| Crystal | Space group | System | observed | Functional | Remark | Result |
|---|---|---|---|---|---|---|
| Ba2Ga3Al | Fmmm | - | - | DFT-r2SCAN | metallic, and in good metals electrons carry most of the heat | bulk over shear modulus 1.44; longitudinal sound speed 4.03 km/s; transverse sound speed 2.42 km/s; mean sound speed 2.68 km/s; Debye temperature 258 K; minimum lattice thermal conductivity 0.52 W/(m K) |
| Tc2ZnSr3O9 | #164 | - | - | DFT-r2SCAN | - | mean Bader charge (Sr) 1.65 e; mean Bader charge (Zn) 1.43 e; mean Bader charge (Tc) 2.31 e; mean Bader charge (O) -1.22 e |
| BaCO3 | #160 | - | BaCO3 (Pnma): density 4.3 g/cm³ (288 K) | r2SCAN+rVV10 | - | density 4.55 g/cm³; energy above competing phases 18 meV/atom; cohesive energy 6.17 eV/atom |
| Al3Co4Ni2 | #164 | - | - | EAM (force field) | - | bulk modulus 148 GPa |
| VTl3Se4 | #217 | - | - | DD-r2SCANH with spin-orbit coupling | - | calculated band gap 2.37 eV |
| In2Ba4Te2S5 | #127 | neutral indium vacancy defect, μ_In at the In-rich limit | - | r2SCAN+rVV10 | - | formation energy 3.77 eV |
| cubic GaSb (110)/monoclinic PbTi3O7 (100) junction | - | - | - | r2SCAN+rVV10 with HSE06 band edges | - | valence offset (film less substrate) 2.25 eV; conduction offset (film less substrate) -0.42 eV |
| ordered LiBa0.5Sr0.5P | #164 | - | - | N12 | - | electron effective mass 0.45 electron masses |
| Mg2Y | Fd-3m | - | Mg2Y (P63/mmc): formation enthalpy -36.01 kJ/mol (calorimetry) | DFT (LDA) | - | formation energy -0.08 eV per atom |
| Ti2C | #136 | - | - | DFT-r2SCAN | - | phonon-limited resistivity at 300 K 26.5 μΩ cm |
| Ni3TiGe2 | #194 | - | - | DFT-r2SCAN | - | formation energy -0.42 eV per atom |
| Ca0.767Sc0.233S | #225 | disordered solid solution | - | DFT-r2SCAN | - | mixing energy 44.5 meV/atom; interaction parameter 0.498 eV per shared site; density 2.82 g/cm³; volume above Vegard's law -0.9 % |
| Mn2GaSn | P4/mmm | - | - | DFT-r2SCAN | - | density 7.47 g/cm³; cohesive energy 3.17 eV/atom; states at Fermi level 0.427 per eV per atom |
| NiBaP | #64 | - | - | DFT-r2SCAN | - | quadrupole coupling size (Ni) 14.1 MHz; highest NQR line (Ni) 7.15 MHz; field gradient Vzz (P) 2.48 ×10²¹ V/m²; field gradient's asymmetry (P) 0.63 |
| VAlO4 | #82 | - | - | DFT-r2SCAN | - | energy above hull 40 meV/atom; cohesive energy 6.09 eV/atom; density 1.93 g/cm³ |
| cubic double perovskite MoCaBa2O6 | - | - | - | DFT-r2SCAN | - | mean Bader basin volume (Ba) 23.1 Å³; mean Bader basin volume (Ca) 10.7 Å³; mean Bader basin volume (Mo) 8.2 Å³; mean Bader basin volume (O) 13.8 Å³ |